First-principles data

[an estimate of Ce³⁺'s light (PBEsol ΔSCF and a learned potential's force constants)] Sr2LaAlO5 (#46): Ce(III) luminescence Stokes shift (est.) = 0.25 eV, est. emission FWHM per band (Ce³⁺ doublet, 300 K) = 206 meV
[an estimate of Ce³⁺'s light (r²SCAN+U ΔSCF and a learned potential's force constants)] LuYO2F2 (#160): Ce(III) luminescence Stokes shift (est.) = 0.19 eV, est. emission FWHM per band (Ce³⁺ doublet, 300 K) = 188 meV
[an estimate of Ce³⁺'s light (PBEsol ΔSCF and a learned potential's force constants)] olivine-type NaLuSiO4: Ce(III) luminescence Stokes shift (est.) = 0.29 eV, est. emission FWHM per band (Ce³⁺ doublet, 300 K) = 229 meV
[an estimate of Ce³⁺'s light (PBEsol ΔSCF and a learned potential's force constants)] Gd3Si6N11 (P4bm): Ce(III) luminescence Stokes shift (est.) = 0.33 eV, est. emission FWHM per band (Ce³⁺ doublet, 300 K) = 255 meV